Task: estimate the r2SCAN meta-GGA result for RaAgSCl (space group P4/nmm).
Answer: heat of formation -1.61 eV atom⁻¹

Task: estimate the r2SCAN meta-GGA result for Ba2ZnTeO6 (space group Fm-3m).
Answer: hydrostatic pressure coefficient of the energy gap 61.2 meV/GPa, calculated ∂E_g/∂(ln V) -8.11 eV, calculated change in the smallest direct energy gap per unit volumetric strain -8.11 eV and bulk modulus of elasticity 133 GPa
Experiment gives Ba2ZnTeO6 (12-layer polytype, R-3m) a bulk modulus of 108 GPa (powder, synchrotron X-ray diffraction in a diamond anvil cell with neon).

Task: estimate the r2SCAN meta-GGA result for Au8Sn2Bi (space group C2/m).
Answer: cell volume per atom 20.9 Å^3/atom

Task: estimate the HSE06 hybrid DFT result for ScAgCd2 (space group Fm-3m) ((111) in-plane biaxial strain of +0.8%).
Answer: cell volume per atom 20.3 Å^3/atom